DFT-HSE06 gives SrCu(SeO₄)₂ (No. 2) a maximum absolute local magnetic moment on Cu (atomic-sphere integration) of 0.80 μ_B. DFT-HSE06 gives iron(II) dithionate (No. 2) a maximum absolute local magnetic moment on Fe (atomic-sphere integration) of 3.48 μ_B. DFT-HSE06 predicts that K₆FeBr₈ (No. 139) has a maximum absolute local magnetic moment on Fe (atomic-sphere integration) of 3.69 μ_B. DFT-HSE06 predicts that ThHBr₂ (No. 160) has a maximum absolute local magnetic moment on Th (atomic-sphere integration) of 0.23 μ_B. DFT-HSE06 predicts that TlNi₂Se₂ (No. 139) has a maximum absolute local magnetic moment on Ni (atomic-sphere integration) of 0.85 μ_B. DFT-HSE06 gives TlCuRhCl₆ (No. 5) a maximum absolute local magnetic moment on Cu (atomic-sphere integration) of 0.69 μ_B. DFT-HSE06 gives Cu₅Co₁₉O₃₂ (No. 8) a maximum absolute local magnetic moment on Co (atomic-sphere integration) of 2.48 μ_B and a maximum absolute local magnetic moment on Cu (atomic-sphere integration) of 0.75 μ_B. DFT-HSE06 predicts that CuZnNiF₆ (No. 102) has a maximum absolute local magnetic moment on Ni (atomic-sphere integration) of 1.75 μ_B and a maximum absolute local magnetic moment on Cu (atomic-sphere integration) of 0.84 μ_B. DFT-HSE06 gives perovskite YTiO₃ (No. 62) a maximum absolute local magnetic moment on Ti (atomic-sphere integration) of 0.68 μ_B. As measured, it has an ordered moment of 0.753 μB (for Ti, the component along the 7.6 Å axis, at 2 K, by neutron diffraction, on a powder). DFT-HSE06 gives Sr(BF₄)₃ (No. 176) a maximum absolute local magnetic moment on F (atomic-sphere integration) of 0.16 μ_B. DFT-HSE06 gives VO2 (P4/ncc) a maximum absolute local magnetic moment on V (atomic-sphere integration) of 0.73 μ_B and a maximum absolute local magnetic moment on O (atomic-sphere integration) of 0.10 μ_B. DFT-HSE06 predicts that Rb₄As₃ (No. 63) has a maximum absolute local magnetic moment on As (atomic-sphere integration) of 0.14 μ_B.